Ba₂ZnCl₆ [P2₁/c] was studied in r²SCAN+rVV10, where its calculated density equals 3.78 g/cm3, its energy above the lowest-energy combination of other phases equals 14 meV/atom and its cohesive energy equals 4.04 eV atom⁻¹.
Within DFT-r2SCAN, AgPbF6 [P42/m] is found to have a largest atomic magnetic moment of 0.60 μ_B, a magnetization of 0.12 T and an energy of the lowest non-ferromagnetic order relative to the ferromagnetic state of 2 meV per magnetic atom.
Ba6Ge [P-31m] was studied in DFT-r2SCAN, where its atomic volume equals 62.1 Å3/atom.
Within DFT-PBEsol, δ-AuSn is found to have an a of 4.336 Å, a cell length c of 5.540 Å, a calculated density of 11.62 g/cm3 and a ⟨dNN⟩ of 2.816 Å. In experiments on it, a = 4.322, c = 5.523 Å (NiAs type, 298 K) and the density is 11.6 g/cm³ (NiAs type).
β-cristobalite silicon dioxide [I4̄2d] (biaxially strained by -4.5% in the (110) plane, cell otherwise fixed) was studied in DFT-PBEsol, where its strain energy per atom equals 16.64 meV/atom and its avg. in-plane stress (+ = tension) equals -3.912 GPa.
A two-dimensional (2D) nanosheet of Hf₃S₄Se₂ [C2/m] (layer count 2) was studied in PET-MAD-S 1.6+D3(BJ) (machine-learned potential), where its cleavage energy Ecl equals 0.35 J/m^2.
Within DFT-r2SCAN, CaZnP₂ [R3̄m] is found to have a ΔEf of -0.33 eV atom⁻¹.
Within DFT-PBEsol, layered LiRhO2 [R-3m] (-2% biaxial strain in the (0001) plane) is found to have a computed direct band gap of 1.393 eV.
Within DFT-r2SCAN, Ba2CaWO6 [Fm-3m] is found to have a computed lowest direct bandgap of 3.32 eV. When Ba2CaWO6 (I4/m) is measured, the optical gap is 3.6 eV (at room temperature, from the onset of optical absorption).
Within DFT-PBEsol, LaAl₂Ge₂ [P3̄m1] (uniaxially strained by -2% along [0001]) is found to have a DOS near EF (about ±0.2 eV) of 0.360 states/eV per atom, a polarization-averaged intraband plasma energy of 4.408 eV, a Drude ħω_p (ab-plane component) of 5.224 eV, a bare c-axis plasma frequency ωp,c of 1.925 eV, a ρ0λ averaged over transport directions of 17.97 10⁻¹⁶ Ω m² and a ρ0λ within the basal plane of 13.13 10⁻¹⁶ Ω m².
Li₆MgF₈ [Fm3̄m] was studied in DFT-r2SCAN, where its calculated density equals 2.70 g/cm3 and its cohesive energy equals 4.48 eV atom⁻¹.
Within r²SCAN+rVV10, Ga2HfS4 [P63/mmc] is found to have a ΔEf of -1.22 eV atom⁻¹.